DFT results

r²SCAN gives BeGeAsP (Cc) (remark: signs depend on the cell's orientation) a piezoelectric strain tensor component d$_{11}$ of -0.2 pC/N, a piezoelectric strain tensor component d$_{12}$ of -0.2 pC/N, a piezoelectric strain tensor component d$_{13}$ of -0.2 pC/N, a piezoelectric strain tensor component d$_{15}$ of 1.9 pC/N, a piezoelectric strain tensor component d$_{24}$ of -1.8 pC/N and a piezoelectric strain tensor component d$_{26}$ of 0.3 pC/N. r²SCAN+rVV10 gives Ba$_3$Sb$_2$O (Pbam, No. 55) an electron mass parallel to the b-axis of 0.35 m_0, a c-axis electron effective mass of 1.1 m_0 and a conduction-band effective mass along a of 1.9 m_0. HSE06 gives ZrBr$_2$Cl$_2$ (P2/c, No. 13) a calculated smallest direct band-gap energy E$_g$,dir of 4.04 eV and a calculated band gap in the presence of spin-orbit coupling of 4.00 eV. r²SCAN+D3 predicts that CeTe$_3$ (Cmcm, No. 63) has a lattice parameter a of 4.390 Å, a unit-cell edge length b of 26.100 Å and a unit cell dimension c of 4.385 Å. Experiment gives it b = 26.02 Å (single crystal, X-ray diffraction, on the paper's own axes).